First-principles data

Formula; Symmetry; System; Functional; Remark; Result; measured
ordered Li₂Se₀.₅S₀.₅; P4/mmm; -; PBE; -; volume 16.8 Å^3/atom; -
zinc-blende AlAs; F-43m; at 8 GPa; GW (G0W0 from PBE); -; calculated E_gap 1.89 eV; AlAs (F-43m) at ambient pressure: band gap 2.2 eV (0 K)
PbSn3O8; P21/c; -; r2SCAN+rVV10; -; volume 12.4 Å^3/atom; -
PbZn2PI3; Pm; -; r2SCAN+rVV10; -; "calculated density 5.37 g/cc; energy above the lowest-energy combination of other phases 102 meV/atom; cohesion energy 2.51 eV atom⁻¹"; -
rock-salt lanthanum monoselenide; Fm3̄m; ε_biax = +0.5% in the (001) plane; PET-OMat-S (machine-learned potential); -; min. optical phonon freq. at Γ (imag. as negative) 170.4 cm^-1; -
SrCo2O4; P21/m; -; r2SCAN+U; -; bulk modulus K 156 GPa; -
SrBeSiO₄; I4̄; -; r2SCAN; -; heat of formation -3.18 eV atom⁻¹; -
CsRbPd₂Te₄; C222₁; -; r2SCAN; -; net spin moment 0.00 μB/atom; -
Ni₅Ga₃; Cmmm; -; PBE; -; "calculated density 8.72 g/cc; energy above the lowest-energy combination of other phases -2 meV/atom; cohesion energy 4.32 eV atom⁻¹; N(EF) 0.54 per eV per atom"; -
Ca₃AsCl₃; Pm3̄m; -; r2SCAN+rVV10; -; volume 26.7 Å^3/atom; -
aluminium antimonide; F4̄3m; -; PBE; -; "calculated density 4.09 g/cc; energy above the lowest-energy combination of other phases -174 meV/atom; cohesion energy 3.24 eV atom⁻¹"; density 4.26 g/cm³ (300 K), cohesive energy 652 kJ/mol (heats of formation)
Rb₂KMoF₆; Fm3̄m; -; r2SCAN+U; the magnetic order is undecided; net spin moment 0.30 μB/atom; -
chalcopyrite-type ZGP; -; temperature: 300; Boltzmann equation in r2SCAN; -; "avg. lattice thermal conductivity (LTC) at 300 K with the r2SCAN meta-GGA 41.5 W/(m·K); r2SCAN BTE phonon thermal conductivity κph in the direction of poorest heat conduction at 300 K 41.42 W/(m·K); r2SCAN Boltzmann-transport lattice thermal conductivity anisotropy (highest/lowest direction) at 300 K 1.00; mean relative spectral width of the phonon modes at 300 K from Boltzmann transport theory at the r²SCAN level 0.7 %; relative coherence contribution to the lattice thermal conductivity at 300 K (BTE, r2SCAN) 1 %"; thermal conductivity 0.35 W/(cm K) (chalcopyrite, single crystal)
Ca₂Be₂ZrN₄; R3̄m; -; HSE06; -; calculated E_gap 1.88 eV; -
BeHgS₂; P3m1; -; PET-MAD-S 1.6 (machine-learned potential); -; "min. optical phonon freq. at Γ (imag. as negative) 58.67 cm^-1; directionally averaged lattice thermal conductivity κL at 300 K 3.783 W/(m·K); in-plane (⊥ c) lattice thermal conductivity at 300 K 4.009 W/(m·K); lattice contribution to the c-axis thermal conductivity at 300 K 3.332 W/(m·K); average κL at 300 K (isotopically pure) 3.802 W/(m·K)"; -
TiP-type zirconium monoarsenide; P6₃/mmc; P63/mmc starting geometry; PBEsol; -; volume 19.8 Å^3/atom; volume 20.16 Å³/atom (diffraction)